KHC4O4F2 (space group Pbcm); r²SCAN+rVV10; atomic volume 12 Å^3/atom; vs experiment: volume = 12.01 Å³/atom (120 K, diffraction)
CsCl-type LaCd (space group Pm-3m); r2SCAN; atomic volume 30 Å^3/atom; vs experiment: volume = 29.89 Å³/atom (diffraction)
monoclinic Li<sub>3</sub>Te<sub>2</sub> (space group C2/m, #12); r2SCAN; atomic volume 26 Å^3/atom
C15H9NO4S (space group P-1); r²SCAN+rVV10; atomic volume 10 Å^3/atom